antifluorite lithium selenide / PBEsol / V/N 18 Å3/atom; vs observed: volume 18.05 Å³/atom (diffraction)
YSbBr6 (space group R-3) / r²SCAN+rVV10 / V/N 32 Å3/atom
okayamalite (Ca₂SiB₂O₇) / r2SCAN / V/N 10 Å3/atom; vs observed: volume 10.19 Å³/atom (diffraction)
L12 AgPt₃ (space group #221) / r2SCAN / V/N 16 Å3/atom; vs observed: volume 14.83 Å³/atom (diffraction)
K (space group Im-3m) / optB88-vdW / V/N 62 Å3/atom; vs observed: volume 72.23 Å³/atom (78 K, diffraction)
LaScH6 (space group R-3) / r²SCANh / V/N 10 Å3/atom
Ti₂LaLiO₆ (space group #65) / r2SCAN / V/N 12 Å3/atom
Fe₂K₂Cs₅F₁₁ (space group #107) / r²SCAN+U / V/N 21 Å3/atom
Tl₂GeTeO₆ (space group #146) / HSE06 / V/N 19 Å3/atom
RuTh₂N₃ (space group #71) / r2SCAN / V/N 15 Å3/atom
GaZnPt₆ (space group #225) / r2SCAN / V/N 15 Å3/atom
lanthanum sesquicarbide (La₂C₃) (space group #12) / r²SCAN+rVV10 / V/N 17 Å3/atom; vs observed: La2C3 (I-43d): volume 17.14 Å³/atom (diffraction)
rhodium vanadate (RhVO₄) (space group #9) / r2SCAN / V/N 10 Å3/atom
SnMgCa (space group #62) / r2SCAN / V/N 27 Å3/atom; vs observed: volume 26.68 Å³/atom (diffraction)
MgIn2Se4 (space group R-3m) / rev-vdW-DF2 / V/N 28 Å3/atom
fluorite-type purple plague / PBEsol / V/N 18 Å3/atom; vs observed: volume 18.00 Å³/atom (diffraction)
K₃B₂H₈Cl (space group #164) / r²SCAN+rVV10 / V/N 14 Å3/atom
Al₃Li₃Te₂O₁₂ (space group #146) / r2SCAN / V/N 9 Å3/atom
bcc strontium / r2SCAN / V/N 56 Å3/atom; vs observed: Sr (Fm-3m): volume 56.32 Å³/atom (diffraction)
LiIr (space group P-6m2) / vdW-DF-cx / V/N 13 Å3/atom; vs observed: volume 13.36 Å³/atom (diffraction)
AlCuCoSc (space group #216) / r2SCAN / V/N 14 Å3/atom
BaCa(CO3)2 (space group P21/m) / r2SCAN / V/N 13 Å3/atom; vs observed: volume 13.32 Å³/atom (diffraction)
Ag₃F₂ (space group #155) / r2SCAN / V/N 17 Å3/atom
YTlTe₂ (space group #166) / LDA / V/N 32 Å3/atom